Simulation summary

DFT-HSE06 gives a (112̄0) slab of Zr₄SnC₂Se (P6̄m2) (6.8-Å-thick slab) (remark: doubtful: it includes the strain energy of another functional's geometry) a surface energy σ of 2.09 J/m².

DFT-r2SCAN predicts that LaYAl₄ (F4̄3m) has an ε_2^inter(3 eV) of 16 and an ε_2^inter(5 eV) of 6.7.

DFT-HSE06 gives a (010) slab of LaO₂ (C2/m) (10.2-Å-thick slab) a theoretical minimum vertical band gap of 3.701 eV.

DFT-HSE06 predicts that yttrium replacing strontium (Y_Sr) in Sr₂Sn (Pnma) (4c site (0.15, 0.25, 0.57)) has a (1+/0) thermodynamic transition level above the valence band edge of 0.59 eV and a (1+/0) thermodynamic transition level below the conduction band edge of 0.00 eV.

DFT-HSE06 predicts that Fr₅O₆At (C2/m) has a theoretical smallest direct gap of 2.28 eV, a theoretical band-gap energy (incl. SOC) of 2.29 eV and a theoretical smallest direct gap including spin–orbit coupling (SOC) of 2.29 eV.

DFT-HSE06 gives Zn₂NiMn₃O₈ (C2/m) a theoretical smallest direct gap of 1.84 eV.

r²SCAN shifted to the HSE06 gap gives CaCd₃O₄ (Cmmm) a theoretical blueshift of the absorption onset from the bandgap of 1.03 eV, a direct absorption onset at α = 10 μm⁻¹ of 3.44 eV, an α_dir(589 nm) of 0.0054 per μm and a theoretical maximum power conversion efficiency of a 0.5 μm thick solar cell from direct absorption of 5.7 %.

DFT-r2SCAN gives VFe₂Al₅ (I4/mmm) (remark: metallic, and in good metals electrons carry most of the heat) a ratio of bulk to shear moduli (K/G) of 1.57, a longitudinal elastic wave velocity (v_l) of 7.37 km/s, a transverse speed of sound of 4.32 km/s, a mean acoustic wave velocity of 4.79 km/s, a Θ_D of 598 K and a κ_min of 1.6 W/m·K.

DFT-r2SCAN predicts that amorphous 42.4SiO₂–40HfO₂–17.6La₂O₃ (mol%) (remark: a learned potential made the glass) has an ε_s of 14.759.

DFT-r2SCAN predicts that Hf₆In₅Sb (Cmmm) has a Re ε_r at 633 nm wavelength of 0.61 and an Im(ε) at 633 nm of 21.

DFT-r2SCAN predicts that Y₂Ir₃Ge₄ (Cmce) has an Y 4d PDOS at E_F (states/eV/Y atom) of 0.40, an Ir 5d PDOS at E_F (states/eV/Ir atom) of 0.38, a Ge 4s PDOS at E_F (states/eV/Ge atom) of 0.021 and a Ge 4p PDOS at E_F (states/eV/Ge atom) of 0.24.

the RPA on formation and cohesion (on r²SCAN's orbitals) predicts that Fe₅Co₄ (I4/mmm) has a RPA atomization energy per atom of 4.36 eV/atom.

WC predicts that Zr₃Pt₂NiSi₃ (P3m1) has a directionally averaged hole effective mass (harmonic mean) of 1.210 mₑ.

DFT-r2SCAN predicts that La2Co3RhAs4 (P-4m2) has a D(E_F) of 0.44 per eV per atom.

vdW-DF-C09 predicts that IrW₃O₈ (Immm) has an electronic DOS in a window of about ±0.4 eV centered on the Fermi energy of 0.486 states/eV per atom.

vdW-DF-cx predicts that SrCaN (P3m1) has a barrier height for layer gliding of 0.25 meV/Å^2 and a sliding barrier ΔE_slide (larger value if there are two inequivalent gaps) of 0.49 meV/Å^2.

optB86b-vdW gives AuBO2 (C2/m) (on the lattice of AgBO2) a theoretical minimum vertical band gap of 1.257 eV.

DFT-r2SCAN gives Ag3Cr2TiSe6 (C2/m) a density ρ of 5.73 g/cm^3.

In the lab, Cs2Ga6Ge3Te14 (P-3m1) shows a volume of 33.63 Å³/atom (293 K, diffraction). r²SCAN+rVV10 predicts that Cs₂Ga₆Ge₃Te₁₄ (P3̄m1) has an atomic volume of 33.9 Å3/atom.

MACE-MPA-0 (machine-learned potential) predicts that Co₂Ga₂Sn (P3̄m1) has a formation energy per atom of -0.17 eV/atom.

DFT-r2SCAN gives a neutral vacant zirconium site (Va_Zr) in Ba₂ZrTiO₆ (Fm3̄m) (Zr-rich chemical potentials) a defect formation enthalpy ΔH_f of 14.18 eV.

In experiments on MgMoO4 (C2/m), the volume is 13.23 Å³/atom (293 K, diffraction). BEEF-vdW predicts that beta-magnesium molybdate (C2/m) has an atomic volume of 14.1 Å3/atom.

DFT-r2SCAN predicts that NiSn₂ (Fm3̄m) has a nearest-neighbour bond length d(Ni–Sn) of 2.69 Å.

DFT-r2SCAN predicts that BaCr₆S₈ (R3̄) has an average spin moment per Cr atom including induced moments of 3.09 μ_B.

r²SCAN+rVV10 gives HAsTeO₅ (P2₁/c) an absolute value of the nuclear quadrupole coupling constant of arsenic of 46.8 MHz, a highest NQR transition frequency for As of 23.9 MHz, a tellurium electric field gradient (V_zz) of -55.6 ×10²¹ V/m² and a quadrupole asymmetry parameter for tellurium of 0.16.

HSE06+D3 predicts that C₄H₉PO₄Te (Pc) has a theoretical minimum vertical band gap of 4.225 eV.

r²SCAN+rVV10 gives C10H18N8S2 (C2/c) a theoretical smallest direct gap of 3.98 eV.

DFT-r2SCAN predicts that SnSiO4 (I41/amd) has a density ρ of 5.52 g/cm^3, an E_compound − E_competing phases of 147 meV per atom and a cohesion energy of 5.51 eV/atom.

r²SCAN shifted to the HSE06 gap predicts that Zn4AsNI2 (I-4) has a static refractive index n(0) of 2.49, an electronic contribution to the dielectric constant of 6.19, a RI at 589 nm of 2.71, a birefringence Δn at long wavelengths of 0.085, an optical birefringence at 589 nm of 0.140 and a direct absorption onset at α = 1 μm⁻¹ of 2.25 eV.

r²SCAN+rVV10 predicts that C₂H₄O₆P₂Sn₂ (P2₁/c) has a CBM effective mass of 1.40 mₑ.

DFT-PBEsol gives vanadium replacing titanium in Ti₄Ir₇Si₆ (Im3̄m) (1 in every 8 substituted) an electronic DOS in a window of about ±0.4 eV centered on the Fermi energy of 0.585 states/eV per atom, an electron spin polarization in an energy window around E_F of 12.78 %, a total magnetic moment per cell of 1.827 μ_B and a highest spin magnetic moment among all atomic sites of 1.751 μ_B.

N12 gives AuNi₂Sn (P4/mmm) an in-plane ρλ product of 10.54 10⁻¹⁶ Ω m² and a c-axis resistivity scaling figure of merit (ρ_0λ) of 16.25 10⁻¹⁶ Ω m².